r2SCAN run on monostrontium ruthenate (SrRuO3) in P63/mmc finished: calculated band-gap energy = 0.0 eV; vs observed: SrRuO3 (Pnma): band gap = 0 eV (a metal, no gap)
r²SCAN+rVV10 with HSE06 band edges run on 3R-WSe2 in R3m, W on Se's site, site 3a at 0 0 0.42, in the growth that favours it most finished: defect formation energy E^f for a mid-gap Fermi level = 5.15 eV
HSE06+SOC run on ilmenite-type CuVO3 in R-3 finished: intrinsic σ/τ at 900 K = 0.0046 ×10¹⁸ per Ω m s
r²SCAN+rVV10 run on cubic V (110)/orthorhombic NiGe (011) stack finished: interface separation energy = 3.77 J/m^2, closest atomic contact across the interface = 2.39 Å, contact potential V_c = 0.02 eV
r²SCAN+U run on SrTiF5 in C2/c (remark: elastically unstable) finished: C11 = 88.8 GPa, C12 = 7.6 GPa, C13 = 61.5 GPa, C22 = 127 GPa, C23 = 26.2 GPa, C33 = 148 GPa
r²SCAN+U run on Cr2P5O15 in P2/c finished: V_zz at the Cr nucleus = 3.56 ×10²¹ V/m², η of the EFG at Cr = 0.28, absolute value of eQV_zz/h at the chromium nucleus = 12.9 MHz, highest zero-field quadrupole resonance frequency of the Cr nuclei = 6.53 MHz
r2SCAN run on Sc4BSb2 in I4/mmm, -3% biaxial strain in the (100) plane, other dimensions held finished: electronic density of states near the Fermi level (within about 0.2 eV) = 0.613 states/eV per atom, average in-plane stress (σ_xx + σ_yy)/2 (tensile > 0) = -7.344 GPa
r2SCAN run on FeNi2Ge in P4/mmm finished: V_zz at the Ni nucleus = -3.36 ×10²¹ V/m², η of the EFG at Ni = 0.21, absolute value of eQV_zz/h at the nickel nucleus = 13.2 MHz, highest zero-field quadrupole resonance frequency of the Ni nuclei = 6.63 MHz, V_zz at the Fe nucleus = 1.39 ×10²¹ V/m², η of the EFG at Fe = 0.00
r²SCAN+D3(BJ) run on Sn2HfSSe5 in P3m1 finished: effective mass of electrons = 0.41 m₀
r2SCAN run on Zn2Pt2ScCa in P-3m1 finished: V_zz at the Ca nucleus = -2.08 ×10²¹ V/m², η of the EFG at Ca = 0.00, absolute value of eQV_zz/h at the calcium nucleus = 2.05 MHz, highest zero-field quadrupole resonance frequency of the Ca nuclei = 0.440 MHz, V_zz at the Zn nucleus = 7.99 ×10²¹ V/m², η of the EFG at Zn = 0.00
PBEsol run on Sr5BaSe3Te3 in Cm finished: average volume per atom = 34 Å³/atom
r²SCAN+rVV10 run on C17H15N5O2 in P1 finished: effective electron mass m*_e (∥ [1−10]) = 2.4 m₀, effective electron mass at 11° to the [110] direction = 27 m₀
HSE06 run on CaCuCmO3Cl in P4/nmm finished: calculated minimum direct band gap = 2.95 eV
r2SCAN run on Sc2SnP in R-3m finished: Sc 3d PDOS at E_F (states/eV/Sc atom) = 0.53, Sn 5s PDOS at E_F (states/eV/Sn atom) = 0.010, Sn 5p PDOS at E_F (states/eV/Sn atom) = 0.27, P 3p PDOS at E_F (states/eV/P atom) = 0.019
HSE06+D3(BJ) run on C9H5F3MoO3 in P1, at 2 GPa (remark: without LO-TO splitting) finished: highest-frequency Γ mode without LO–TO splitting = 3322 cm⁻¹; vs observed: C9H5F3MoO3 (P1) at ambient pressure: highest zone-centre phonon = 3126 cm⁻¹ (ATR infrared spectroscopy)
r²SCAN+rVV10 run on glassy HfO2-La2O3-ZrO2 (molar ratio 51.5:17:31.6) (remark: a learned potential made the glass) finished: density = 7.297 g/cc, elastic modulus (E) = 113.520 GPa, mean coordination of the cations = 6.570, bond length (mean) = 2.233 Å, energy of formation from the elements = -3.736 eV/atom